Calculated properties

orthorhombic ordered KNa0.5Li0.5Te [Ibam] by r2SCAN+rVV10 => hull distance 16 meV per atom, E_coh 2.82 eV/atom, D_calc 3.16 g/cm^3, ΔEf with SOC -1.212 eV/atom
magnesiocoulsonite (MgV2O4), ε_biax = +3% in the (001) plane by PBEsol+SOC (remark: not the ground state) => electronic density of states near the Fermi level (within about 0.4 eV) 0.594 states/eV per atom, maximum local spin moment 1.781 μ_B, largest single-atom μ_orb (magnitude) 0.042 μ_B [observed: MgV2O4 (Fd-3m): ordered moment = 0.47 μB (for V, the component along c, at a low temperature, by neutron diffraction, on a single crystal)]
orthorhombic Sc11Ni4Cu9 [Cmmm] by r²SCAN => Ni-site Vzz 4.47 ×10²¹ V/m², electric field gradient asymmetry η at the nickel nucleus 0.32, Ni quadrupolar coupling constant CQ (absolute value) 17.5 MHz, highest-frequency Ni NQR line 8.91 MHz
tetragonal ordered Ta2.5Nb0.5Rh [P-4m2] by HSE12+SOC => computed band-gap energy 0.00 eV
YGaAl [Pnma] by r²SCAN => plasma frequency 3.37 eV, RMS Fermi velocity 4.00 ×10⁵ m/s, ρ0 × λ 18.4 ×10⁻¹⁶ Ω m², lowest plasma frequency ωp 2.86 eV, highest plasma frequency ωp in any direction 3.88 eV, ρ0λ along the best axis 13.0 ×10⁻¹⁶ Ω m²
orthorhombic PtPdCo2 [Cmmm] by PBEsol => computed band-gap energy 0.00 eV
monoclinic C6H4F2 (difluorobenzene) [P2_1/c] by r2SCAN+rVV10 shifted to the HSE06 gap => static refractive index n(0) 1.71, electronic contribution to the dielectric constant 2.93, 589 nm refractive index 1.75, Δn(λ → ∞) 0.291, Δn at 589 nm 0.319, constringence 26
largely disordered AlIr on amorphous Al2O3 with 4.5 O/nm² between them by r²SCAN (remark: a learned potential made the glass) => vacuum work function of the electrode cleaved from the insulator 4.990 eV